Computed values

Q: What does r²SCAN give for CoFeN2 [R3m]?
A: The energy above hull is 139 meV/atom, the cohesive energy is 4.72 eV/atom, the states at Fermi level is 0.52 per eV per atom, the unenhanced Sommerfeld coefficient is 4.92 mJ/(mol K²) and the density is 5.79 g/cm³.

Q: What does r2SCAN+rVV10 give for a-Zr-Hf-La-O (cation ratio Zr:Hf:La = 36:35:29) (remark: a learned potential made the glass)?
A: The vibrational entropy at 300 K is 2.60 k_B per atom and the zero-point energy is 62.3 meV/atom.

Task: estimate the r²SCAN result for La₆CoZnIn₂ [R3̄, no. 148].
Answer: energy above hull 88 meV/atom, cohesive energy 3.76 eV/atom, states at Fermi level 0.60 per eV per atom, unenhanced Sommerfeld coefficient 14.1 mJ/(mol K²) and density 6.77 g/cm³

Q: What does r2SCAN+rVV10 give for As₂Se [P3̄m1, no. 164]?
A: The energy above hull is 27 meV/atom, the cohesive energy is 2.99 eV/atom, the states at Fermi level is 0.07 per eV per atom, the unenhanced Sommerfeld coefficient is 0.48 mJ/(mol K²) and the density is 5.54 g/cm³.

Task: estimate the r²SCAN result for AuInCr₄S₈ [F4̄3m, no. 216].
Answer: vibrational entropy (50 K) 36 J/(mol K), vibrational entropy (100 K) 108 J/(mol K), vibrational entropy (200 K) 258 J/(mol K), vibrational entropy (298 K) 374 J/(mol K), vibrational entropy (600 K) 602 J/(mol K) and vibrational entropy (1000 K) 777 J/(mol K)

Task: estimate the PBEsol+DMFT result for TiAu₅ [Cmmm, no. 65] (20 GPa).
Answer: electronic heat capacity coefficient γ 21.012 mJ/(mol K²)

Q: What does r²SCAN give for YPd₇As₂ [I4/mmm, no. 139]?
A: The energy above hull is 23 meV/atom, the cohesive energy is 4.46 eV/atom, the states at Fermi level is 0.46 per eV per atom, the unenhanced Sommerfeld coefficient is 10.8 mJ/(mol K²) and the density is 9.64 g/cm³.

Q: What does PBEsol+DMFT give for Ta₂W₂Co [I4/mmm, no. 139] (at the lattice parameters of Ta₂W₂Ru)?
A: The electronic heat capacity coefficient γ is 26.485 mJ/(mol K²).

Q: What does r²SCAN give for PrSbO₄ [P2₁/c, no. 14]?
A: The vibrational entropy (50 K) is 7.8 J/(mol K), the vibrational entropy (100 K) is 30.0 J/(mol K), the vibrational entropy (200 K) is 78.0 J/(mol K), the vibrational entropy (298 K) is 119.4 J/(mol K), the vibrational entropy (600 K) is 208.8 J/(mol K) and the vibrational entropy (1000 K) is 282.0 J/(mol K).

Q: What does r2SCAN+U give for Cs2Mn3ScF12 [R-3m]?
A: The energy above hull is 0.0 meV/atom, the states at Fermi level is 0.017 per eV per atom, the unenhanced Sommerfeld coefficient is 0.7 mJ/(mol K²) and the density is 3.80 g/cm³.

Task: estimate the r²SCAN result for BiInO3 [Pnma].
Answer: volume at 300 K 13.87 Å³/atom, density at 300 K 8.90 g/cm³, static bulk modulus 148 GPa, bulk modulus at 0 K 145 GPa, bulk modulus at 300 K 142 GPa and heat capacity at constant pressure at 300 K 106.5 J/(mol K)
In the lab, it shows a volume of 13.99 Å³/atom (diffraction).

Task: estimate the r2SCAN+U result for MgCrBO₄ [Pnma, no. 62].
Answer: isochoric heat capacity (50 K) 4.2 J/(mol K), isochoric heat capacity (100 K) 24.5 J/(mol K), isochoric heat capacity (200 K) 73.5 J/(mol K), isochoric heat capacity (298 K) 107.8 J/(mol K), isochoric heat capacity (600 K) 151.2 J/(mol K) and isochoric heat capacity (1000 K) 165.2 J/(mol K)